Calculated properties

Task: estimate the HSE06 result for LiRuP3 (P6_3/mmc, no. 194).
Answer: calculated direct band gap 0.85 eV

Task: estimate the r2SCAN+rVV10 result for SrLaAsTe (P4/mmm, no. 123).
Answer: calculated direct band gap 0.45 eV

Task: estimate the r2SCAN result for zinc-blende calcium oxide (no spin).
Answer: calculated direct band gap 4.39 eV
As measured, CaO (phase not stated) has a smallest direct gap of 6.88 eV (2 K, at X).

Q: What does r2SCAN give for Rb2Pb4O7 (P-1, no. 2)?
A: The calculated direct band gap is 1.46 eV.

Q: What does HSE06 give for NaZnSb (sodium zinc antimonide) (P6_3mc, no. 186)?
A: The calculated direct band gap is 0.69 eV.

Task: estimate the HSEsol result for spinel ZnSc2S4.
Answer: calculated direct band gap 1.43 eV, density 3.34 g/cm3 and ΔE vs. competing phases 2 meV/atom
Experiment gives it a band gap of 2.07 eV (powder, diffuse reflectance).

Q: What does HSE06 give for Cs2WO4 (cesium tungstate) (Pnma, no. 62)?
A: The calculated direct band gap is 6.40 eV.

Q: What does r2SCAN give for cubic double perovskite strontium aluminum niobate?
A: The calculated direct band gap is 3.50 eV.

Q: What does rev-vdW-DF2 give for BeBr2 (P3m1)?
A: The calculated direct band gap is 2.26 eV.

Task: estimate the HSE06 result for double perovskite Cs2KBiF6.
Answer: calculated direct band gap 6.44 eV, density 4.59 g/cm3 and ΔE vs. competing phases 6 meV/atom

Q: What does HSE06 give for La2AlRhO6 (R-3, no. 148)?
A: The calculated direct band gap is 3.51 eV.

Q: What does r2SCAN give for Y2MnS4 (Fd-3m, no. 227)?
A: The calculated direct band gap is 1.87 eV.

Task: estimate the HSE06 result for NaLuO2 (R-3m, no. 166).
Answer: calculated direct band gap 5.58 eV

Q: What does HSE06 give for La2SeS2 (Pnma, no. 62)?
A: The calculated direct band gap is 1.65 eV and the density is 5.32 g/cm3.

Q: What does HSE06 give for SrMgSi (Pnma, no. 62)?
A: The calculated direct band gap is 0.40 eV.

Q: What does HSE06 give for BaSr2WO6 (F-43m, no. 216)?
A: The calculated direct band gap is 4.29 eV.

Task: estimate the HSE06 result for vacancy-ordered double perovskite cesium hexabromostannate.
Answer: calculated direct band gap 2.50 eV

Task: estimate the HSE06 result for Sr2UO5 (P2_1/c, no. 14).
Answer: calculated direct band gap 4.12 eV

Q: What does HSE06 give for Cs2ZrO3 (cesium zirconate) (Cmcm, no. 63)?
A: The calculated direct band gap is 5.42 eV.

Task: estimate the r2SCAN result for NaTaO3 (sodium tantalate) (R3m, no. 160).
Answer: calculated direct band gap 3.80 eV
In experiments on NaTaO3 (perovskite, Pnma), the band gap is 4.0 eV (powder, solid-state synthesis at 850 °C).

Task: estimate the PBE result for KAuI3 (P21/c).
Answer: calculated direct band gap 0.72 eV

Task: estimate the HSE06 result for Sn2SeI2 (R-3m).
Answer: calculated direct band gap 1.07 eV

Q: What does HSE06 give for FePSe (P2_1/c, no. 14)?
A: The calculated direct band gap is 2.16 eV.

Q: What does HSE06 give for LiBiO2 (Pmn2_1, no. 31)?
A: The calculated direct band gap is 2.13 eV.

Task: estimate the HSE06 result for Cs2NaAuO2 (Ibam, no. 72).
Answer: calculated direct band gap 1.61 eV

Task: estimate the r2SCAN result for stannite copper zinc germanium selenide.
Answer: calculated direct band gap 0.09 eV
When Cu2ZnGeSe4 (I-4) is measured, the band gap is 1.38 eV (powder, diffuse reflectance).

Task: estimate the PBE0 result for ThSiO4 (thorium silicate) (I4_1/a, no. 88).
Answer: calculated direct band gap 7.67 eV, density 7.50 g/cm3 and ΔE vs. competing phases 60 meV/atom
In the lab, ThSiO4 (thorite (zircon type), I41/amd) shows a density of 6.668 g/cm³ (298 K, X-ray diffraction).

Task: estimate the HSE06 result for Li2Al2SeS3 (Pc, no. 7).
Answer: calculated direct band gap 5.02 eV

Q: What does HSE06 give for RuPo2 (Pbcn, no. 60)?
A: The calculated direct band gap is 0.54 eV.

Task: estimate the HSE06 result for CaWO4 (I41/a).
Answer: calculated direct band gap 5.69 eV

Task: estimate the HSE06 result for AuCN (gold(I) cyanide) (P6mm, no. 183).
Answer: calculated direct band gap 2.21 eV

Task: estimate the HSE06 result for SrSnTeO6 (P312).
Answer: calculated direct band gap 4.82 eV, density 5.44 g/cm3 and ΔE vs. competing phases -35 meV/atom